Computed values

Task: estimate the r2SCAN+U and PBEsol+U result for Bi12MnO20 (C2).
Answer: ion-clamped dielectric constant 6.57, ε0 − ε∞ 36.0, optical index n 2.56, linear birefringence 0.064, below-gap reflectance 0.192 and electronic polarisability 82.5 Å³ per formula unit

Q: What does DFT (r2SCAN) give for Ag3HfF7 (Cm)?
A: The ion-clamped dielectric constant is 2.91, the optical index n is 1.71, the linear birefringence is 0.037, the below-gap reflectance is 0.068, the electronic polarisability is 14.8 Å³ per formula unit and the highest infrared-active longitudinal optical mode frequency is 559 cm-1.

Q: What does hybrid DFT (HSE06) give for PdAu2F8 (P21/c)?
A: The ion-clamped dielectric constant is 3.01, the optical index n is 1.73, the linear birefringence is 0.298, the below-gap reflectance is 0.072 and the electronic polarisability is 15.1 Å³ per formula unit.

Q: What does DFT (r2SCAN) give for Cs4CaMg3F12 (R-3m)?
A: The ion-clamped dielectric constant is 2.22, the ε0 − ε∞ is 4.47, the optical index n is 1.49, the linear birefringence is 0.008, the below-gap reflectance is 0.039 and the electronic polarisability is 23.2 Å³ per formula unit.

Q: What does hybrid DFT (HSE06) give for Sr3Si2P4 (C2/c)?
A: The ion-clamped dielectric constant is 7.35, the optical index n is 2.71, the linear birefringence is 0.117, the below-gap reflectance is 0.213 and the electronic polarisability is 36.2 Å³ per formula unit.

Q: What does hybrid DFT (HSE06) give for Mn2Si(P2O7)2 (C2/c)?
A: The ion-clamped dielectric constant is 2.55, the optical index n is 1.60, the linear birefringence is 0.015, the below-gap reflectance is 0.053 and the electronic polarisability is 21.4 Å³ per formula unit.

Q: What does hybrid DFT (HSE06) give for ε-Ag2V4O11?
A: The ion-clamped dielectric constant is 5.43, the optical index n is 2.33, the linear birefringence is 0.166, the below-gap reflectance is 0.160 and the electronic polarisability is 29.0 Å³ per formula unit.

Q: What does r2SCAN and r2SCAN+rVV10 give for KAg2SbS4 (I-42m) (remark: has imaginary modes)?
A: The ion-clamped dielectric constant is 6.06, the ε0 − ε∞ is 3.69, the optical index n is 2.46, the linear birefringence is 0.256, the below-gap reflectance is 0.178 and the electronic polarisability is 29.5 Å³ per formula unit.

Task: estimate the DFT (r2SCAN) result for Li2LaAlSe4 (I-42m).
Answer: ion-clamped dielectric constant 6.17, min. optical phonon freq. (Γ point) 83 cm-1, highest Γ-point phonon frequency including LO–TO splitting 407 cm-1 and average frequency ω_avg of the polar lattice vibrations 100 cm-1

Task: estimate the hybrid DFT (HSE06) result for Ca5MgS6 (C2/m).
Answer: ion-clamped dielectric constant 4.55, optical index n 2.13, linear birefringence 0.001, below-gap reflectance 0.131 and electronic polarisability 34.5 Å³ per formula unit

Q: What does hybrid DFT (HSE06) give for MoSeS (P-3m1)?
A: The ion-clamped dielectric constant is 11.9, the optical index n is 3.45, the linear birefringence is 1.488, the below-gap reflectance is 0.303 and the electronic polarisability is 11.0 Å³ per formula unit.

Q: What does hybrid DFT (HSE06) give for Ba2InRuO6 (Fm-3m)?
A: The ion-clamped dielectric constant is 5.25, the optical index n is 2.29, the linear birefringence is 0.000, the below-gap reflectance is 0.154 and the electronic polarisability is 19.4 Å³ per formula unit.

Q: What does hybrid DFT (HSE06) give for CaSn2Se3 (Immm)?
A: The ion-clamped dielectric constant is 15.0, the optical index n is 3.87, the linear birefringence is 1.017, the below-gap reflectance is 0.348 and the electronic polarisability is 31.6 Å³ per formula unit.

Task: estimate the hybrid DFT (HSE06) result for Sr2Co(SeO3)3 (P-1).
Answer: ion-clamped dielectric constant 3.13, optical index n 1.77, linear birefringence 0.032, below-gap reflectance 0.077 and electronic polarisability 22.5 Å³ per formula unit

Q: What does hybrid DFT (HSE06) give for SrMg2O3 (Immm)?
A: The ion-clamped dielectric constant is 3.18, the optical index n is 1.78, the linear birefringence is 0.034, the below-gap reflectance is 0.079 and the electronic polarisability is 7.35 Å³ per formula unit.

Q: What does hybrid DFT (HSE06) give for Rb2Cd(SeO3)2 (R-3m)?
A: The ion-clamped dielectric constant is 2.95, the optical index n is 1.72, the linear birefringence is 0.154, the below-gap reflectance is 0.070 and the electronic polarisability is 17.7 Å³ per formula unit.

Task: estimate the hybrid DFT (HSE06) result for La2Mn3Sb3O14 (C2/m).
Answer: ion-clamped dielectric constant 4.12, optical index n 2.03, linear birefringence 0.080, below-gap reflectance 0.116 and electronic polarisability 34.0 Å³ per formula unit

Task: estimate the hybrid DFT (HSE06) result for LiCrS2 (P-3m1).
Answer: ion-clamped dielectric constant 7.01, optical index n 2.65, linear birefringence 0.466, below-gap reflectance 0.204 and electronic polarisability 10.0 Å³ per formula unit

Q: What does DFT (r2SCAN) give for Ca6TiO8 (Fm-3m)?
A: The ion-clamped dielectric constant is 3.58, the min. optical phonon freq. (Γ point) is 131 cm-1 and the highest Γ-point phonon frequency including LO–TO splitting is 614 cm-1.

Task: estimate the DFT (r2SCAN) result for BiVO4 (Cmcm) (remark: has imaginary modes).
Answer: ion-clamped dielectric constant 4.80, optical index n 2.19, linear birefringence 0.057, below-gap reflectance 0.139, electronic polarisability 12.8 Å³ per formula unit and highest infrared-active longitudinal optical mode frequency 943 cm-1
Measurements on BiVO4 (phase not stated) find a refractive index of 2.45 (single crystal, at 670 nm, mean refractive index).

Q: What does hybrid DFT (HSE06) give for SrCaCuO3 (C2/m)?
A: The ion-clamped dielectric constant is 4.19, the optical index n is 2.05, the linear birefringence is 0.314, the below-gap reflectance is 0.118 and the electronic polarisability is 9.90 Å³ per formula unit.

Task: estimate the r2SCAN and r2SCAN+rVV10 result for NaB3H8 (Pmn21).
Answer: ion-clamped dielectric constant 2.72, optical index n 1.65, linear birefringence 0.068, below-gap reflectance 0.060, electronic polarisability 8.37 Å³ per formula unit and highest infrared-active longitudinal optical mode frequency 2559 cm-1

Q: What does hybrid DFT (HSE06) give for YbO(OH) (P21/m)?
A: The ion-clamped dielectric constant is 3.42, the optical index n is 1.85, the linear birefringence is 0.061, the below-gap reflectance is 0.089 and the electronic polarisability is 4.46 Å³ per formula unit.

Task: estimate the hybrid DFT (HSE06) result for CaMg2Se3 (Immm).
Answer: ion-clamped dielectric constant 5.60, optical index n 2.37, linear birefringence 0.012, below-gap reflectance 0.165 and electronic polarisability 19.5 Å³ per formula unit

Q: What does r2SCAN and r2SCAN+rVV10 give for BaDyCuTe3 (Cmcm)?
A: The ion-clamped dielectric constant is 8.18, the ε0 − ε∞ is 7.60, the optical index n is 2.86, the linear birefringence is 0.192, the below-gap reflectance is 0.232 and the electronic polarisability is 31.0 Å³ per formula unit.

Task: estimate the DFT (r2SCAN) result for Na3Sc2(BO3)3 (R-3c) (remark: has imaginary modes).
Answer: ion-clamped dielectric constant 2.78, optical index n 1.67, linear birefringence 0.039, below-gap reflectance 0.063, electronic polarisability 18.9 Å³ per formula unit and highest infrared-active longitudinal optical mode frequency 1422 cm-1

Task: estimate the hybrid DFT (HSE06) result for Y2NiF8 (C2/m).
Answer: ion-clamped dielectric constant 2.32, optical index n 1.52, linear birefringence 0.047, below-gap reflectance 0.043 and electronic polarisability 10.4 Å³ per formula unit

Q: What does DFT (r2SCAN) give for KSeO2F (P21/m)?
A: The ion-clamped dielectric constant is 2.43, the ε0 − ε∞ is 3.54, the optical index n is 1.56, the linear birefringence is 0.102, the below-gap reflectance is 0.048 and the electronic polarisability is 7.06 Å³ per formula unit.

Task: estimate the r2SCANh result for chalcopyrite MgSiP2 (I-42d).
Answer: ion-clamped dielectric constant 7.31, min. optical phonon freq. (Γ point) 135 cm-1 and highest Γ-point phonon frequency including LO–TO splitting 531 cm-1
In the lab, it shows an electronic permittivity of 7.622 (single crystal, along c, ellipsometry).

Q: What does DFT (r2SCAN) give for La2O2(CN2) (P63/mmc)?
A: The ion-clamped dielectric constant is 3.95, the ε0 − ε∞ is 9.19, the optical index n is 1.99, the linear birefringence is 0.287, the below-gap reflectance is 0.109 and the electronic polarisability is 13.8 Å³ per formula unit.

Q: What does r2SCAN and HSE06 give for Sr2HoRuO6 (P21/c)?
A: The ion-clamped dielectric constant is 4.82, the ε0 − ε∞ is 17.0, the optical index n is 2.19, the linear birefringence is 0.017, the below-gap reflectance is 0.140 and the electronic polarisability is 18.2 Å³ per formula unit.

Q: What does DFT (r2SCAN) give for Al(SeO4)F (C2/c)?
A: The ion-clamped dielectric constant is 2.64, the ε0 − ε∞ is 3.51, the optical index n is 1.62, the linear birefringence is 0.056, the below-gap reflectance is 0.057 and the electronic polarisability is 7.08 Å³ per formula unit.